Computed values

| Compound | Space group | Case | Theory | Remark | Result | experiment |
|---|---|---|---|---|---|---|
| LiGa(NH2)4 | P21 | - | r²SCAN and r²SCAN+rVV10 | - | frequency of the highest polar LO mode 3569 1/cm | - |
| YPd2Al | P63/mmc | - | r2SCAN | - | R(450 nm) 36 %; R(550 nm) 51 %; R(633 nm) 71 %; R(650 nm) 72 % | - |
| TmBi₂O₄Br | P4/mmm | - | MACE-MPA-0 (machine-learned potential) | - | V/N 17.5 Å³/atom | volume 16.95 Å³/atom (diffraction) |
| CaPdP2O7 | Imma | - | r2SCAN | - | Fröhlich polaron constant α of conduction electrons 8.11; valence-band Fröhlich constant 4.72; average LO phonon energy 44 meV | - |
| Ni₅SnF₁₂ | I4₁md | - | HSE06 | - | average altermagnetic splitting ⟨ΔE⟩ from HSE06 0.043 eV | - |
| GeSi₂O₂ | P222₁ | - | r2SCAN | - | V/N 16.6 Å³/atom | - |
| Ti₃Ga₂N | P4₁32 | neutral missing N atom (VN), N-rich limit | r2SCAN | - | formation energy E_f 4.44 eV | - |
| Na₂AgNpO₆ | C2/m | - | r²SCAN shifted to the HSE06 gap | - | calculated optical absorption onset relative to Eg 0.38 eV; threshold energy for direct absorption of 10 per micrometer 2.28 eV; α at 589 nm (direct transitions only) 0.051 per μm; limiting efficiency of a 0.5-micrometre-thick solar cell based on the direct absorption spectrum 15.2 % | - |
| Zr₆ON | R32 | - | r2SCAN | - | absorptive part of the interband relative permittivity at 0.5 eV 52; absorptive part of the interband relative permittivity at 0.75 eV 42; absorptive part of the interband relative permittivity at 1 eV 34; absorptive part of the interband relative permittivity at 1.25 eV 30; absorptive part of the interband relative permittivity at 1.5 eV 26; absorptive part of the interband relative permittivity at 2 eV 21 | - |
| PdTe₂O₅ | C2/c | - | r²SCAN+rVV10 shifted to the HSE06 gap | - | refractive index (589 nm, 3° from c) 2.34; refractive index along the b axis at 589 nm 2.36; refractive index n for 589 nm light polarised nearly normal to the b–c plane 2.36 | - |
| Ga₄Al₄N₇As | Cm | Si atom occupying an Al lattice site (SiAl) (site 1 of 4), 1 of 8 replaced | PBEsol | - | D(E) averaged from about 0.4 eV below to about 0.4 eV above EF 0.104 states/eV per atom | - |
| Y2Ag2ZrTiS8 | C2/m | - | SCAN | doubtful: it includes the strain energy of another functional's geometry | formation energy per atom -1.61 eV per atom | - |
| CsCl-type NdZn (111) deposited on trigonal Co₂AlSi₂ (0001) | - | - | r²SCAN+rVV10 | - | separation work 2.95 J/m2; closest atomic contact across the interface 2.47 Å; Φ(NdZn) − Φ(Co₂AlSi₂) -1.37 eV | - |
| AlSbO₃ | R3̄ | - | r²SCAN+rVV10 | - | Pugh ratio (K/G) 1.38; longitudinal acoustic velocity 4.52 km/s; S-wave velocity VS 2.74 km/s; average sound velocity 3.03 km/s; Debye temperature θD 375 K; minimum lattice thermal conductivity 0.96 W/m·K | - |
| Li3CmS3 | R-3 | - | r2SCAN | - | average Bader charge of Li 0.88 e; Bader partial charge averaged over Cm sites 1.85 e; average Bader charge of S -1.50 e | - |
| Cm2MoN4 | Fddd | - | r2SCAN | - | 2p-projected electron count per N site in the occupied bands 3.9; occupied N 2p band center relative to the valence band maximum -2.46 eV | - |